First-principles data

With DFT-PBEsol, we obtain for Nb$_{2}$TiC$_{3}$ [P$\bar{3}$m1] (remark: without LO-TO splitting) a top zone-centre optical mode of 645 cm⁻¹.
Calculations on PbGeSeTe [R3m] with DFT (LDA) (remark: without LO-TO splitting) yield a top zone-centre optical mode of 156 cm⁻¹.
With DFT-PBEsol, we obtain for galena (PbS) [Fm$\bar{3}$m] (remark: without LO-TO splitting) a top zone-centre optical mode of 69 cm⁻¹. In the lab, PbS (Fm-3m) shows a highest zone-centre phonon of 65 cm⁻¹ (at 300 K).
With DFT-r2SCAN, we obtain for AlB2-type ZrB$_{2}$ (-2.4% biaxial strain in the (11-20) plane) (remark: without LO-TO splitting) a top zone-centre optical mode of 846 cm⁻¹.